First-principles data

Formula	Space group	Case	Method	Remark	Result	observed
ordered Mg0.5Hg0.5Se	P-4m2	+3.6% biaxial strain in the (001) plane, other dimensions held	WC	-	energy relative to the unstrained cell 21.24 meV/atom; mean in-plane stress, positive in tension 3.283 GPa	-
SrNiP2	Cmcm	-	r2SCAN	-	colour CIELAB (L*) 72; colour CIELAB (a*) 2; colour CIELAB (b*) 8; colour CIELAB (C*) 9	-
lead hexafluorosilicate (PbSiF6)	P-1	-	r2SCAN+rVV10	-	density 5.99 g/cm³; energy above competing phases 12 meV/atom; cohesive energy 4.81 eV/atom	-
La2Pt4In3Ge	P-4m2	-	r2SCAN	-	states at Fermi level with spin-orbit coupling 0.56 per eV per atom	-
Ir3Ni	R-3m	-	r2SCAN	doubtful	lowest optical phonon at the zone centre (negative if imaginary) 78.10 cm⁻¹	-
Sn7Ge3Si2	P3m1	-	GFN1-xTB (tight binding)	-	volume 29.2 Å³/atom	-
CoGa3	P42/mnm	-	r2SCAN	-	compliances at 0 K (S11 + S12) 4.73 1/TPa; compliances at 0 K (S13) -2.31 1/TPa; compliances at 0 K (S33) 8.99 1/TPa	-
La4AgC	C2/c	-	r2SCAN	-	mean Bader charge (La) 0.86 e; mean Bader charge (Ag) -1.49 e; mean Bader charge (C) -1.97 e	-
Mo9O26	P2/c	-	r2SCAN+U	-	gain of the lowest order found, collinear or not, over the try's own 0.0 meV per magnetic atom; gain of a non-collinear order with the crystal held 0.0 meV per magnetic atom; gain of a non-collinear order over the lowest collinear one 0.0 meV per magnetic atom; gain of a non-coplanar order over the lowest flat or collinear one 0.0 meV per magnetic atom; lead of the lowest order, collinear or not, over parallel spins 0.0 meV per magnetic atom; magnetisation with spins free to turn 0.00 T	-
CuAl2BiSe2	I-4m2	-	PBEsol+D3(BJ)	-	calculated band gap 0.00 eV	-
Bi2MgTe4	R-3m	-	r2SCAN+rVV10 shifted to the HSE06 gap	-	calculated onset above band gap 0.35 eV; onset of direct absorption at 10 per μm 1.78 eV; direct absorption at 589 nm 27 per μm; efficiency of an ideal solar cell 0.5 μm thick by direct absorption 24.9 %	-
Li6Ag5Zn	C2/m	-	r2SCAN	-	reflectance (450 nm) 82 %; reflectance (550 nm) 83 %; reflectance (633 nm) 86 %; reflectance (650 nm) 87 %	-
aluminum niobate (AlNbO4)	I-4m2	-	r2SCAN	-	lowest optical phonon at the zone centre (negative if imaginary) 177.7 cm⁻¹; mean lattice thermal conductivity at 300 K 15.24 W/(m K); lattice thermal conductivity across the c axis at 300 K 17.75 W/(m K); lattice thermal conductivity along the c axis at 300 K 10.23 W/(m K); mean lattice thermal conductivity at 300 K with a single isotope of each element 15.25 W/(m K)	AlNbO4 (C2/m): thermal conductivity = 2 W/(m K) (polycrystal, 90.6% dense, 298 K, laser flash with DSC heat capacity)
Mg3AuSn	Pmma	-	r2SCAN	-	field gradient Vzz (Sn) 11.7 ×10²¹ V/m²; field gradient's asymmetry (Sn) 0.05	-
NiAg2CuIn2	P3m1	-4.5% biaxial strain in the (0001) plane	HSE06	-	density of states within about 0.2 eV of the Fermi level 0.227 states/eV per atom	-
Mo4P3	Pnma	-	r2SCAN	-	unscreened plasma energy of free electrons 2.61 eV; least unscreened plasma energy over polarisations 1.22 eV; lowest plasmon 22.97 eV; sunlight absorbed by an opaque piece 42 %; daylight through a 10 nm film 19 %; width of hyperbolic range 0.00 eV	-
GeSiTe3	P-3	temperature: 600, bands: hse06, carriers: electrons, doping: 19	AMSET without the carriers' screening of phonons (r2SCAN's bands fitted to HSE06's, with spin-orbit coupling)	-	mobility of electrons at 600 K by AMSET 170 cm²/(V s); mobility of electrons at 600 K by AMSET along the second-best axis 181 cm²/(V s); share of polar phonons in the pure crystal's scattering of electrons at 600 K 86 %; rate at which polar phonons scatter electrons in the pure crystal at 600 K 22.2 per ps; mobility with 10¹⁹ electrons per cm³ at 600 K by AMSET 99 cm²/(V s); conductivity with 10¹⁹ electrons per cm³ at 600 K by AMSET 159 S/cm	-
Ba7Ti(BO3)6	R-3	at 600 K	r2SCAN	-	frequency below which heat is carried (50%) 38 cm-1; frequency below which heat is carried (90%) 256 cm-1	-
NaCuPd2F8	P-1	-	r2SCAN	-	energy above hull 54 meV/atom; cohesive energy 3.46 eV/atom; density 4.82 g/cm³	-
weberite-type calcium pyroantimonate(001) surface	-	-	r2SCAN	perhaps lowered by a distortion	surface energy 1.66 J/m2	-
GaS/SbI3 vdW heterojunction	-	-	r2SCAN+rVV10 with HSE06 band edges	this method failed a lab check: barrier for holes	hole barrier from the lower sheet into the upper 0.371 eV	-
Ca4Pt2Cu	R-3m	-	r2SCAN	-	nearest neighbours (Ca–Pt) 2.98 Å; nearest neighbours (Ca–Cu) 3.03 Å	-
SrIr2Ga9	P6/mmm	-	r2SCAN	-	colour CIELAB (L*) 81; colour CIELAB (a*) 1; colour CIELAB (b*) 1; colour CIELAB (C*) 1	-
CaMgAu	I4/mmm	-	r2SCAN	-	mean Bader charge (Ca) 1.38 e; mean Bader charge (Mg) 1.24 e; mean Bader charge (Au) -2.63 e	-